In the laboratory, NaLuS2 (R-3m, hexagonal axes, Z = 3, diffraction) shows a volume of the unit cell of 257.9 Å³.
In the laboratory, RbSm2Ag3Se5 (Cmcm, 44 atoms per cell, diffraction) shows a volume of the unit cell of 1147 Å³.